Computed values

crystal & symmetry & system & observed & functional & remark & result \\
\hline
SiBiS$_{3}$ & P$\bar{3}$1m & - & - & r2SCAN+D3(BJ) & - & lowest optical-branch frequency at the BZ center (negative for an imaginary mode) 26.45 cm-1 \\
Ba$_{3}$GdInS$_{6}$(05$\bar{5}$4) & R$\bar{3}$c & outermost layer S, subsurface S and S, from the bulk band edges & - & r2SCAN+rVV10 & - & surface ionization energy 5.37 eV \\
Mg$_{2}$Ga$_{8}$Al & P4/mmm & - & - & r2SCAN meta-GGA & - & heat of formation 0.00 eV per atom \\
SrCa$_{2}$ScSe$_{4}$ & P2/m & - & - & r2SCAN+rVV10 & - & unscreened Drude plasma energy 2.84 eV; smallest principal value of unscreened ħω_p 2.64 eV; energy of the lowest-lying plasmon 1.24 eV; extent of the optically clear region above the plasmon energy 2.00 eV; α$_{s}$ (opaque sample) 76 %; visible transmittance T$_{vis}$ at a film thickness of 10 nm 91 % \\
MgMnGe & P4/nmm & - & ordered moment 3.3 μB (powder, for Mn, 2 K, neutron diffraction) & r2SCAN meta-GGA & - & maximum local magnetic moment 3.58 μB; magnetisation μ$_{0M}$ 0.00 T; unsigned degree of spin polarisation at E$_{F}$ 0.00 %; energy by which FM order is favored over the best competing order -145 meV per magnetic atom \\
Ag$_{3}$OsBr$_{9}$ & Cc & - & - & r2SCAN+rVV10 & - & mean atoms-in-molecules (AIM) charge on Ag 0.59 e; mean atoms-in-molecules (AIM) charge on Os 1.16 e; mean atoms-in-molecules (AIM) charge on Br -0.32 e \\
ordered Ta$_{0.5}$Nb$_{0.5}$ & Cmmm & - & - & r2SCAN meta-GGA & - & real part of the relative permittivity at 633 nm -2.6; imaginary dielectric function ε$_{2}$(633 nm) 11 \\
CaYCuAu & Amm2 & - & - & r2SCAN meta-GGA & - & 3d-projected local density of states at the Fermi level per eV per calcium atom 0.44; 4d-projected local density of states at the Fermi level per eV per yttrium atom 1.15; 3d-projected local density of states at the Fermi level per eV per copper atom 0.058; 5d-projected local density of states at the Fermi level per eV per gold atom 0.043 \\
TiNb$_{2}$AlC$_{2}$ & P6$_{3}$/mmc & at the lattice parameters of TiMo$_{2}$AlC$_{2}$ & - & DFT-LDA & - & density of states within about 0.4 eV of the Fermi energy 0.257 states/eV per atom \\
MoTe2 & P21/m & - & - & PBEsol+DMFT & - & largest local d moment surviving at long times in the paramagnet 0.083 μB; largest instantaneous d-shell magnetic moment 1.753 μB; effective mass enhancement 1.064 \\
Mn$_{3}$Ru$_{4}$Ga & Pmmm & - & - & r2SCAN meta-GGA & - & ω$_{p}$ 3.94 eV; Fermi velocity v$_{F}$ (rms) 3.74 ×10⁵ m/s; ρ$_{0λ}$ product 13.0 ×10⁻¹⁶ Ω m²; minimum plasma frequency 3.20 eV; largest intraband plasma frequency 4.80 eV; ρ$_{0λ}$ along the best axis 9.48 ×10⁻¹⁶ Ω m² \\
Ba3Au2Zn2As4 & P-3m1 & -1.5% uniaxial strain along [1-100] & - & BEEF-vdW & - & lowest optical-branch frequency at the BZ center (negative for an imaginary mode) 31.04 cm-1 \\
Ba4Zn2In & R-3m & (10-11) surface, 9.8 Å film & - & HSE06 hybrid DFT & - & theoretical energy band gap 0.00 eV \\
MgAgAs-type TiPtGe & - & evaluated at temperature T = 600 K & - & r2SCAN meta-GGA & - & phonon thermal conductivity (κ$_{ph}$) 13 W m-1 K-1; isotopically pure lattice thermal conductivity 13 W m-1 K-1; lattice thermal conductivity at a crystallite size of 100 nm 7.2 W m-1 K-1; phonon thermal diffusivity D$_{ph}$ 5.5 mm²/s; C$_{V}$ per unit volume 2.32 MJ/(m³ K); anharmonic linewidth/frequency (heat-capacity-weighted, %) 0.90 \\
BaCaZn & P4/mmm & (110) surface, 8.2 Å film & - & PET-OMAD-S (machine-learned potential) & - & surface formation energy 0.36 J m⁻² \\
MgHgSi$_{2}$As$_{4}$ & I$\bar{4}$ & - & - & r2SCAN meta-GGA & - & static dielectric constant 14.9 \\
Mg2CdZnO4 & R-3m & at 10 GPa & - & DFT (PBEsol) & without LO-TO splitting & ω$_{max}$(Γ) 639 cm-1 \\
Zr$_{3}$W$_{3}$C$_{5}$ & Cm & (001)-plane biaxial strain: +2%, cell clamped out of plane & - & rev-vdW-DF2 & - & density of states within about 0.4 eV of the Fermi energy 0.392 states/eV per atom; energy difference ΔE with respect to the unstrained lattice 15.91 meV/atom; average in-plane stress (tensile positive) 9.687 GPa \\
ThSi2-type BaGe2 & I41/amd & - & - & r2SCAN, from the Fermi surface & - & average plasma frequency ω$_{p}$ 2.73 eV \\
phenacite-type Ge$_{3}$N$_{4}$ & - & - & - & HSE06 hybrid DFT & - & theoretical energy band gap 3.84 eV \\
monolayer GeSe on PtTe2 & - & - & - & r2SCAN+rVV10 & - & ideal work of separation (unrelaxed) 0.360 J m⁻²; interlayer spacing at the contact 3.30 Å; contact work function 4.40 eV; sheet-induced vacuum level shift 0.0117 eV \\
interface of In$_{0.3125}$Al$_{0.5625}$Ga$_{0.125}$N with In$_{0.1875}$Al$_{0.8125}$N grown on GaN(0001) & - & - & - & HSE06+SOC & - & barrier height for electrons going from In$_{0.3125}$Al$_{0.5625}$Ga$_{0.125}$N to In$_{0.1875}$Al$_{0.8125}$N 0.652 eV; theoretical E$_{g}$(In$_{0.3125}$Al$_{0.5625}$Ga$_{0.125}$N) 2.855 eV; theoretical E$_{g}$(In$_{0.1875}$Al$_{0.8125}$N) 3.668 eV \\
Na3As-type Na$_{3}$P & - & - & - & HSE06 hybrid DFT & - & theoretical smallest direct band-gap energy E$_{g}$,dir 1.10 eV; bandgap calculated with spin–orbit coupling (SOC) 1.09 eV \\
YFe2AlC & Cmcm & u: 5.0, j: 0.7, double counting: fixed, bands: pbesol, kelvin: 600 & - & PBEsol+DMFT at 600 K with U = 5 eV, J = 0.7 eV and a fixed double counting, paramagnetic & - & band gap of the paramagnetic state from DMFT 0.0 eV; DMFT quasiparticle mass enhancement m*/m$_{b}$ 2.10; coefficient of the T-linear electronic heat capacity per formula unit in DMFT 53.2 mJ/(mol K²); largest persistent on-site moment along one axis in the paramagnetic DMFT solution 0.80 μB; largest DMFT instantaneous local moment m$_{inst}$ along the spin quantisation axis 1.82 μB \\